Zr2Pt2AlBi in I-42d, at 600 K
functional: r2SCAN meta-GGA
phonon thermal conductivity: 4.8 W/(m K)
monoisotopic lattice thermal conductivity: 4.8 W/(m K)
phonon thermal conductivity for a grain size of 100 nm: 2.8 W/(m K)
lattice thermal diffusivity (D_lat): 2.5 mm²/s
volumetric heat capacity at constant volume: 1.90 MJ/(m³ K)
heat-capacity-weighted anharmonic linewidth (% of frequency): 1.4

Ga4Rh2Ru in I4/mmm, tetragonal
functional: r2SCAN meta-GGA
ruthenium electric field gradient (Vzz): -2.88 ×10²¹ V/m²
asymmetry parameter η of the Ru EFG tensor: 0.00
absolute value of eQV_zz/h at the ruthenium nucleus: 32.1 MHz
position of the highest-frequency peak in the ruthenium NQR spectrum: 9.62 MHz
rhodium electric field gradient (Vzz): -3.89 ×10²¹ V/m²
asymmetry parameter η of the Rh EFG tensor: 0.36

AlIn5La6 in Immm, orthorhombic
functional: r2SCAN meta-GGA
ρλ figure of merit along the worst transport axis: 36.6 ×10⁻¹⁶ Ω m²

melt-quenched amorphous cobalt-aluminum-scandium-boron (55 at.% Co, 18 at.% Al, 5 at.% Sc and 22 at.% B)
functional: r2SCAN meta-GGA
remark: a learned potential made the glass; this method failed its lab check
vibrational thermal conductivity at 300 K: 0.79 W/(m K)

Zn2P2S6 (zinc hexathiohypodiphosphate) in P-1, triclinic
functional: HSE06 hybrid DFT
calculated minimum direct energy gap: 3.93 eV
calculated band gap including spin-orbit coupling: 3.77 eV
observed: Zn2P2S6 (C2/m): band gap 3.5 eV

PtK2O3 in P63/mcm, hexagonal
functional: r2SCAN meta-GGA
electron effective mass m*: 2.70 m0

K2Fe(SO4)2·2H2O in P-1, triclinic
functional: r²SCAN+U
S 3p orbital occupancy per atom: 1.2
centre of gravity of the occupied S 3p states with respect to the top of the valence band: -7.54 eV
O 2p orbital occupancy per atom: 4.9
centre of gravity of the occupied O 2p states with respect to the top of the valence band: -4.57 eV

AsSeS in C2/m, monoclinic, conduction-band electrons
functional: HSE06 + SOC
Seebeck coefficient (1e+18 cm⁻³ doping, 300 K): -416 uV/K
Seebeck coefficient (1e+19 cm⁻³ doping, 300 K): -225 uV/K
Seebeck coefficient (1e+20 cm⁻³ doping, 300 K): -79 uV/K
Seebeck coefficient (1e+21 cm⁻³ doping, 300 K): -30 uV/K

AuAlTe in C2/m
functional: HSE06 hybrid DFT
calculated monolayer band gap: 0.91 eV

NiNaO6I(11-20) slab in P312, trigonal, t_film = 9.9 Å
functional: r2SCAN meta-GGA
surface ionization potential (IP): 7.14 eV

GeS2 (germanium disulphide) in I-42d, tetragonal, -3% [001] uniaxial strain
functional: r2SCAN meta-GGA
strain energy per atom: 1.233 meV per atom
uniaxial stress (+ tensile, − compressive): -0.536 GPa

ordered Zn1.5Cd0.5OS in C2, monoclinic, under biaxial strain of +2% in the (001) plane
functional: DFT (PBEsol)
lowest q = 0 optical phonon frequency ν_opt (minus sign if imaginary): 77.93 cm^-1